Calculated properties

Stillinger-Weber (force field) gives zincblende zinc(II) sulfide (+2% uniaxial strain parallel to [110]) a V/N of 19.9 Å³/atom. Experimentally, unstrained ZnS (F-43m) has a volume of 19.09 Å³/atom (diffraction). r2SCAN+rVV10 gives monoclinic Ag2Cu(SeO3)2 [C2/m, no. 12] an elastic constant C46 of -3.5 GPa.